Calculated properties

Compound  Space group  System  Method  Remark  Result  expt.
trigonal InMnVF6  P312  -  DFT (r2SCAN)  -  length of lattice vector a 5.502 Å; lattice constant c 5.661 Å; ρ_calc 3.745 g cm⁻³; mean nearest-neighbour distance 2.059 Å; shortest V nearest-neighbour distance 1.958 Å; d_max from V to its first coordination shell 1.958 Å  -
tetragonal Sr3LaO4  P4/mmm  -  r²SCAN, for the best-conducting or the mean polarisation  -  photon energy at which the interband ε_2 reaches 1 for the best-conducting or the mean polarization 2.39 eV; lowest plasmon excitation energy (polarization-averaged or polarized along the best-conducting direction) 1.80 eV  -
orthorhombic La2Co2AlC  Immm  -  DFT (r2SCAN)  -  formation energy from the elements -0.31 eV/atom  -
rhombohedral Y4NS2  R-3m  -  DFT (r2SCAN)  -  bulk resistivity times mean free path along the axis where the product is largest 71.9 ×10⁻¹⁶ Ω m²  -
monoclinic ordered Rb0.5K0.5F3  C2/m  -  DFT (r2SCAN)  -  F–F nearest-neighbor distance 1.82 Å; NN K–F separation 2.61 Å; NN Rb–F separation 2.73 Å  -
rhombohedral Li3SiS  R-3m  (0001)-oriented surface  DFT (r2SCAN)  -  surface energy σ 0.38 J m⁻²  -
tetragonal MgZn2BeO4  I-42m  holes  r²SCAN + spin-orbit coupling  -  max. power factor/τ (T = 300 K) 14 ×10¹⁰ W/(m K² s); max. power factor/τ (T = 600 K) 41 ×10¹⁰ W/(m K² s); max. power factor/τ (T = 900 K) 57 ×10¹⁰ W/(m K² s)  -
orthorhombic La2YbPdPt2Sn3  Amm2  -  DFT (r2SCAN)  -  formation energy from the elements -1.07 eV/atom  -
Zn0.375Ni0.625TiO3  R-3  random-alloy phase  r²SCAN+U  -  ρ_calc 5.11 g cm⁻³; excess volume relative to Vegard's law 0.0 %  -
orthorhombic NbSb  Cmcm  -  DFT (r2SCAN)  -  avg. Bader charge (Nb) 0.76 e; avg. Bader charge (Sb) -0.76 e  -
tetragonal Sc2TiAlN  P4/mmm  -  MS2  -  DOS within ~0.2 eV of E_F 0.674 states/eV per atom  -
trigonal Sc2Hf3N4  P-3m1  -  DFT (r2SCAN)  -  volume-normalised absorption cross-section of a small spherical particle in water over 400–700 nm 27 μm²/μm³; volume-normalised absorption cross-section of a small spherical particle in water over 700–1350 nm 8.6 μm²/μm³  -
orthorhombic La4Ag3Zn  Pmm2  -  DFT (r2SCAN)  metallic, and in good metals electrons carry most of the heat  Pugh's ratio B/G 5.54; P-wave velocity V_P 2.95 km s⁻¹; transverse sound velocity 1.13 km s⁻¹; average sound speed v_avg 1.28 km s⁻¹; Debye temperature 125 K; minimum phonon thermal conductivity 0.31 W/m·K  -
C6H18N8O6S2  P-1  -  r²SCAN+D3(BJ)  -  atomic volume 8.9 Å³ per atom  volume 9.19 Å³/atom (100 K, diffraction)
monoclinic Ca2YPaN4  P2/m  -  r²SCAN shifted to the HSE06 gap  -  RI (long-wavelength limit) 2.53; electronic dielectric constant 6.41; n(589 nm) 2.76; long-wavelength birefringence 0.153; birefringence at 589 nm 0.193; direct optical absorption onset E_onset at 1 μm⁻¹ 2.39 eV  -
orthorhombic Ba8SrIn2  Imm2  -  DFT (r2SCAN)  -  plasma frequency ω_p 0.77 eV; √⟨v_F²⟩ 1.31 ×10⁵ m/s; ρ·λ 117 ×10⁻¹⁶ Ω m²; ω_p,min 0.64 eV; maximum Drude plasma frequency 0.83 eV; ρλ product along the best axis 96.7 ×10⁻¹⁶ Ω m²  -